| formula | symmetry | system | method | remark | magnetic moment [Bohr magnetons per atom] | experiment |
|---|---|---|---|---|---|---|
| Cd$_{2}$Ag$_{3}$GeO$_{6}$ | C2/m | - | r2SCAN | - | 0.0 | - |
| Rb3NiO2 | P42/mnm | spins alternating (001) planes | r2SCAN | - | 0.0 | - |
| GaFe$_{2}$B$_{2}$ | Cmmm | - | PBEsol | - | 0.5 | - |
| K4CuZn3F12 | Im-3m | - | r2SCAN | - | 0.0 | - |
| VRb$_{2}$Cl$_{4}$Br$_{2}$ | I4/mmm | - | r2SCAN+D3(BJ)-ATM | - | 0.1 | - |
| Ni14IrCu | Amm2 | - | r2SCAN | - | 0.7 | - |
| Ca4HfAs4 | P212121 | - | r2SCAN | - | 0.0 | - |
| CoLa$_{4}$LiO$_{8}$ | Cmmm | - | r2SCAN+U | - | 0.0 | - |
| InCu$_{2}$Cr | Fm$\bar{3}$m | - | WC | - | 0.8 | - |
| Au$_{4}$V | C2/m | +3% biaxial strain in the (100) plane | r2SCAN-L | - | 0.0 | unstrained Au4V (I4/m): saturation moment per atom = 0.2013 μB (pulsed-field magnetization) |
| TlCu3Ti2S5 | P-6m2 | - | r2SCAN | the magnetic order is undecided | 0.2 | - |
| VSi$_{2}$C$_{3}$ | P3m1 | - | rev-vdW-DF2+SOC | - | 0.1 | - |